Bulk modulus: calculated and measured

Rb2AgBr3 (Pnma)
- calculated, r2SCAN+rVV10: 18.1 GPa
- experiment: 17.5 GPa (single crystal, 293 K, single-crystal X-ray diffraction in a diamond anvil cell)

tetragonal Ba2YCu3O6 (P4/mmm)
- calculated, r2SCAN+U: 107 GPa
- calculated, r²SCAN: 105 GPa
- experiment: 125 GPa (tetragonal, high-pressure X-ray diffraction)

Mo3Ni2N (P4132)
- calculated, r²SCAN: 295 GPa
- experiment: 330 GPa (powder, X-ray diffraction in a diamond anvil cell)

vacancy-ordered double perovskite Cs2SnBr6 (Fm-3m)
- calculated, PET-OMat-S (machine-learned potential): 8.01 GPa
- calculated, PET-OMat-S+D3(BJ) (machine-learned potential): 11.44 GPa
- calculated, revPBE: 4.73 GPa
- calculated, DFT-LDA: 21.03 GPa
- calculated, GGA-PBEsol: 11.06 GPa
- calculated, GGA-PBE: 8.33 GPa
- calculated, r²SCAN: 11 GPa
- calculated, r2SCAN+rVV10: 15 GPa
- experiment: 11 GPa (powder, synchrotron X-ray diffraction to 20 GPa)

fluorite-type SrCl2 (Fm-3m)
- calculated, r²SCAN: 37.93 GPa
- calculated, MS2: 38.3 GPa
- calculated, r2SCAN+D4: 38.8 GPa
- calculated, DFT-LDA: 44.23 GPa
- calculated, HSE06+D3: 39.6 GPa
- calculated, HSE: 35.6 GPa
- calculated, PBE0: 35.8 GPa
- calculated, GGA-PBE: 33.7 GPa
- experiment: 32.83 GPa (fluorite, 300 K, isothermal, from single-crystal constants, pulse ultrasonic elastic constants)
- experiment: 37.88 GPa (fluorite, single crystal, 300 K, adiabatic, resonance)
- experiment: 33.5 GPa (fluorite, single crystal, 300 K, adiabatic, Hill average from single-crystal elastic constants, ultrasonic pulse)
- experiment: 36.81 GPa (fluorite, 298 K, adiabatic, from single-crystal constants, Brillouin scattering elastic constants)

Cs3Bi2Br9 (P-3m1)
- calculated, r2SCAN+rVV10: 16 GPa
- experiment: 12.3 GPa (powder)

pyrochlore Nd2Sn2O7
- calculated, HSE: 182 GPa
- calculated, r²SCAN: 181 GPa
- experiment: 199.2 GPa (powder, ultrasonic resonance)
- experiment: 199 GPa (polycrystal, ultrasonic resonance)

B1 YSe
- calculated, BLYP: 69.76 GPa
- calculated, r²SCAN: 84.88 GPa
- calculated, PET-OMat-S (machine-learned potential): 74.65 GPa
- calculated, SevenNet-l3i5 (machine-learned potential): 77.46 GPa
- calculated, DFT-LDA: 93.97 GPa
- calculated, GGA-PBEsol: 87.56 GPa
- calculated, PW91: 79.85 GPa
- calculated, GGA-PBE: 79 GPa
- experiment: 82 GPa

rock-salt InSe
- calculated, HSE: 56.82 GPa
- calculated, DFT-LDA: 64.65 GPa
- calculated, SCAN: 64.62 GPa
- calculated, GGA-PBEsol: 59.58 GPa
- calculated, PET-MAD-S 1.6 (machine-learned potential): 51.95 GPa
- calculated, r2SCAN+D3(BJ)-ATM+SOC: 60.44 GPa
- calculated, GGA-PBE: 49.72 GPa
- calculated, r²SCAN: 57.95 GPa
- experiment: 51.2 GPa (rock-salt, high-pressure phase, extrapolated to zero pressure, powder XRD)

LaNi5 (P6/mmm)
- calculated, DFT-LDA: 167 GPa
- experiment: 126.8 GPa (single crystal)
- experiment: 127 GPa (hexagonal)
- experiment: 137.4 GPa (ultrasound)

alpha-SnF2
- calculated, r²SCAN: 17.9 GPa
- experiment: 17.19 GPa (monoclinic, single crystal, 293 K, adiabatic, Hill average of single-crystal constants, ultrasonic pulse)